RuZrSb (F4̄3m, cubic); r²SCAN; atomic volume 21 Å³/atom
PtCoCaGe₂ (I4̄m2, tetragonal); r²SCAN; atomic volume 18 Å³/atom
MgGeP₂ (I4̄2d, tetragonal); r²SCAN; atomic volume 22 Å³/atom
B33 PtHf; revTPSS; atomic volume 18 Å³/atom; vs measured: PtHf (Pm-3m): volume = 16.85 Å³/atom (diffraction)
CuLaCaSSe₂ (Cmcm, orthorhombic); WC; atomic volume 23 Å³/atom
PtGa (P63/mmc); r²SCAN; atomic volume 17 Å³/atom
AlFe₁₀Mn₄B₄ (P4̄2m, tetragonal); r²SCAN; atomic volume 10 Å³/atom
Sn₅Sb (P6/mmm, hexagonal); r²SCAN; atomic volume 28 Å³/atom